When KPbAs (space group P63mc, hexagonal) is calculated with r²SCAN+rVV10, the electron density of states mass is 0.27 m_e, the effective density of conduction states at 300 K is 3.6e+18 per cm³, the distance to the next conduction band is 0.28 eV, the hole mass is 0.44 m_e, the hole density of states mass is 1.5 m_e and the effective density of valence states at 300 K is 4.5e+19 per cm³.

We ran DFT-PBEsol on In4NAs2P (space group R3m) (remark: without LO-TO splitting) and found that its highest zone-center phonon is 484 cm-1.

When n-type conduction in KV3O8 (space group P21/m, monoclinic) is calculated with HSE06 + SOC, the Seebeck coefficient at 300 K (doping 1e+18 per cm³) is -648 μV/K, the Seebeck coefficient at 300 K (doping 1e+19 per cm³) is -450 μV/K, the Seebeck coefficient at 300 K (doping 1e+20 per cm³) is -252 μV/K and the Seebeck coefficient at 300 K (doping 1e+21 per cm³) is -71 μV/K.

When Sr2PtScO6 (space group Fm-3m, cubic) is calculated with DFT-r2SCAN, the mean spins with what they induce (Pt) is 0.69 μB.

We ran DFT-r2SCAN on a self-trapped hole polaron in BaZn2(AsO4)2 (space group P21/c, monoclinic) and found that its trapping energy is 0.83 eV, its level above valence band is 2.07 eV and its distortion energy is 1.24 eV.

We ran DFT-r2SCAN on CeAu2Cd (space group Fm-3m) and found that its states at Fermi level with spin-orbit coupling is 0.70 per eV per atom.

When tetragonal SrC2 (space group I4/mmm, tetragonal) (+0.5% biaxial strain in the (100) plane) is calculated with PET-OMat-S (machine-learned potential), the volume is 19.4 Å³/atom. In experiments on unstrained SrC2 (I4/mmm), the volume is 19.09 Å³/atom (diffraction).

When Ag2NiPdF6 (space group P-1, triclinic) is calculated with r²SCAN+U, the magnetic moment is 0.20 μB/atom.

We ran DFT-r2SCAN on YRuGe2 (space group Immm, orthorhombic) and found that its reflectance (450 nm) is 42 %, its reflectance (550 nm) is 42 %, its reflectance (633 nm) is 46 % and its reflectance (650 nm) is 47 %.

When a Sn atom occupying an In lattice site (SnIn) in ordered In0.2Al0.8Sb (space group Imm2, orthorhombic) is calculated with r²SCAN+rVV10 with HSE06 band edges, the transition level above valence band (+1/0) is 1.14 eV, the transition level below conduction band (+1/0) is 0.46 eV, the transition level above valence band (0/-1) is 1.38 eV and the transition level below conduction band (0/-1) is 0.22 eV.

When Ba2P2S6 (space group P21/c) is calculated with r²SCAN+rVV10, the bulk modulus is 29 GPa.

We ran r²SCAN+rVV10 on ordered Hf0.5Ti0.5Cr2 (space group Pmma, orthorhombic) (-4.5% uniaxial strain along [100]) and found that its volume is 13.6 Å³/atom.

When In5AlP5Sb (space group Pmm2, orthorhombic) is calculated with GLLB-SC, the electron effective mass is 0.08 m_e.

When a TiPt8/Ge(111) stack is calculated with r²SCAN with HSE06 band edges (remark: this method failed its lab check), the electron barrier is 0.68 eV and the hole barrier is -0.03 eV.

We ran DFT-r2SCAN on Zr3PbC (space group Cmcm, orthorhombic) and found that its lattice constant a is 3.455 Å, its lattice constant b is 12.32 Å, its lattice constant c is 9.184 Å, its density is 8.372 g/cm³, its mean distance to the nearest neighbour is 2.462 Å and its shortest distance from C to its first shell of neighbours is 2.298 Å.

When BaNbVO6 (space group P3, trigonal) is calculated with DFT-r2SCAN, the elastic constant (C15) is 19.6 GPa.

We ran rVV10 on ScBi2SbSe6 (space group Cm) and found that its volume is 28.3 Å³/atom.

We ran r²SCAN+U on MgMn5Cr(PO4)6 (space group P1, triclinic) and found that its mean Bader basin volume (Mg) is 5.1 Å³, its mean Bader basin volume (Mn) is 9.6 Å³, its mean Bader basin volume (Cr) is 7.6 Å³, its mean Bader basin volume (P) is 2.8 Å³ and its mean Bader basin volume (O) is 15.2 Å³.

We ran DFT-PBEsol on Sr2Mg2SiGe (space group P4mm) (-2.25% uniaxial strain along [110], other dimensions held) and found that its density of states within about 0.2 eV of the Fermi level is 0.114 states/eV per atom, its energy relative to the unstrained cell is 3.942 meV/atom and its uniaxial stress, positive in tension is -2.270 GPa.

We ran DFT-r2SCAN on YScSi2O7 (space group C2, monoclinic) and found that its isochoric specific heat at 298 K is 0.609 J/(g K).

When C16H20O (space group P-1, triclinic) is calculated with r²SCAN+rVV10, the hole mass (at 11° from a) is 6.7 m_e, the hole mass (at 11° from [111]) is 19 m_e and the hole mass (at 12° from [01−1]) is 36 m_e.

When La3YV4O16 (space group C222, orthorhombic) is calculated with DFT-r2SCAN, the highest polar longitudinal frequency is 947 cm-1.

When RhSnS (space group P21/c, monoclinic) is calculated with DFT-r2SCAN, the energy above hull is 0.0 meV/atom, the cohesive energy is 4.49 eV/atom, the density is 7.49 g/cm³ and the formation energy with spin-orbit coupling is -0.605 eV/atom.

We ran PBEsol + SOC on SrPd2SnSi (space group P4/nmm, tetragonal) and found that its resistivity at 300 K is 30.0 μΩ cm.

When Y2AuSn (space group P21/m, monoclinic) is calculated with DFT-r2SCAN, the elastic constant (C11) is 135 GPa, the elastic constant (C12) is 46.6 GPa, the elastic constant (C13) is 55.2 GPa, the elastic constant (C22) is 132 GPa, the elastic constant (C23) is 67.4 GPa and the elastic constant (C33) is 97.9 GPa.

When tetragonal ZrOS (space group P4/nmm, tetragonal) (at 300 K) is calculated with DFT-r2SCAN, the cubic forces at classical thermal displacements percent of harmonic is 11, the four phonon percent of heat carrying phonons scattering is 3 and the tunnelling percent of conductivity is 1.

We ran r²SCAN+rVV10 on YCoB (space group P4/nmm, tetragonal) and found that its permittivity at 633 nm (ε1) is 1.5 and its permittivity at 633 nm (ε2) is 13.

We ran DFT (LDA) on In5GaSb6 (space group P3m1, trigonal) (remark: doubtful: it includes the strain energy of another functional's geometry) and found that its formation energy is -0.08 eV/atom.

We ran r²SCAN+rVV10 with HSE06 band edges on a Na atom occupying a Sr lattice site (NaSr) in SrSeO3 (space group P21/c, monoclinic) (in the growth that favours it most) (remark: further charges may be stable) and found that its formation energy with Fermi level at valence band top (charge +1) is 1.90 eV, its formation energy with Fermi level at valence band top (charge 0) is 1.57 eV and its formation energy with Fermi level at valence band top (charge -1) is 2.58 eV.

We ran DFT-r2SCAN on LaZn3As3 (space group Pnma, orthorhombic) and found that its static dielectric constant is 30.7.

We ran r²SCAN shifted to the HSE06 gap on RaAgF4 (space group I4/mcm, tetragonal) and found that its onset of direct absorption at 1 per μm is 3.14 eV, its calculated onset above band gap is 0.12 eV, its onset of direct absorption at 10 per μm is 3.14 eV, its direct absorption at 589 nm is 0.00 per μm and its efficiency of an ideal solar cell 0.5 μm thick by direct absorption is 0.6 %.

We ran r²SCAN+U on Mn2ZrO6 (space group C2/m, monoclinic) and found that its elastic constant (C44) is 112 GPa, its elastic constant (C55) is 127 GPa, its elastic constant (C66) is 58.6 GPa, its elastic constant (C15) is 3.0 GPa, its elastic constant (C25) is 20.3 GPa and its elastic constant (C35) is -39.9 GPa.